Simulation summary

1. HgCdC4N4S4 (I-4), +1.5% uniaxial strain along [100]: r²SCAN (remark: without LO-TO splitting) highest Γ-point phonon frequency 2201 cm^-1 [observed: unstrained HgCdC4N4S4 (I-4): highest zone-centre phonon 2120 cm⁻¹ (FTIR absorption)]
2. BaAgAuS2 (Cmme): r²SCAN (remark: without LO-TO splitting) highest Γ-point phonon frequency 342 cm^-1
3. magnesium selenate (MgSeO4) (Cmce): r²SCAN (remark: without LO-TO splitting) highest Γ-point phonon frequency 975 cm^-1
4. Mo2CrS2Se4 (P3m1): r2SCAN+rVV10 (remark: not the ground state; doubtful; without LO-TO splitting) highest Γ-point phonon frequency 466 cm^-1
5. Zr2RhZn (Fm-3m): HSE (remark: without LO-TO splitting) highest Γ-point phonon frequency 185 cm^-1
6. ScGaN2 (Cm), +2% [010] uniaxial strain: PET-OMAD-S (machine-learned potential) (remark: without LO-TO splitting) highest Γ-point phonon frequency 684 cm^-1
7. C10H8N2S (P-1), at p = 4.5 GPa: MACE-MPA-0+D3(BJ) (machine-learned potential) (remark: doubtful: it relaxed to a cell whose proportions differ from the given one's by over 8%; without LO-TO splitting) highest Γ-point phonon frequency 3256 cm^-1
8. CsSnH (Ama2): HSE (remark: without LO-TO splitting) highest Γ-point phonon frequency 1569 cm^-1
9. KSeO4 (P-1): GGA-PBEsol (remark: without LO-TO splitting) highest Γ-point phonon frequency 925 cm^-1
10. LiYAuIn (F-43m): GGA-PBEsol (remark: without LO-TO splitting) highest Γ-point phonon frequency 319 cm^-1
11. LaAg (Pm-3m), cell parameters taken from LaIn: GGA-PBEsol (remark: without LO-TO splitting) highest Γ-point phonon frequency 77 cm^-1
12. CdZrAg (P63/mmc): GGA-PBEsol (remark: without LO-TO splitting) highest Γ-point phonon frequency 224 cm^-1